Computed values

Rb2ZnH4(100) slab (Pnma, No. 62), Rb-terminated, with H beneath by r2SCAN -> surface relaxation Δz of the outer Rb atoms (relative to the slab center, outward positive) -0.18 Å
InSiTe3 (P-31m, No. 162) by r²SCAN+rVV10 -> energy separation ΔE to the next valence band 0.10 eV
Lu3Pd4 (R-3) by r2SCAN -> interband ε_2 at 3 eV 9.5, interband ε_2 at 5 eV 7.1
K2SnTe3 (Cmce, No. 64) by r²SCAN+rVV10 -> atomic volume 35.8 Å³ per atom; vs experimental value: volume 36.01 Å³/atom (170 K, diffraction)
CuGa2AsS2 (I-4m2, No. 119) by r2SCAN -> square of the largest thickness-shear coupling factor k 0.0 %, maximum e_31,f of a clamped film 0.08 C/m², max. energy harvesting FoM 0.1 GPa
UBN (Cmcm, No. 63) by r2SCAN -> uranium 6d density of states at the Fermi energy per eV per uranium atom 0.082, uranium 5f density of states at the Fermi energy per eV per uranium atom 0.72, boron 2p density of states at the Fermi energy per eV per boron atom 0.020, nitrogen 2p density of states at the Fermi energy per eV per nitrogen atom 0.012
FeB2 (Pnma, No. 62) by HSE06 -> computed E_g 1.18 eV
Ba3In2WO9 (P-3m1), electrons by r²SCAN + SOC -> Seebeck coefficient S at T = 300 K and doping concentration 1e+18 cm⁻³ -767 μV K⁻¹, Seebeck coefficient S at T = 300 K and doping concentration 1e+19 cm⁻³ -568 μV K⁻¹, Seebeck coefficient S at T = 300 K and doping concentration 1e+20 cm⁻³ -370 μV K⁻¹, Seebeck coefficient S at T = 300 K and doping concentration 1e+21 cm⁻³ -171 μV K⁻¹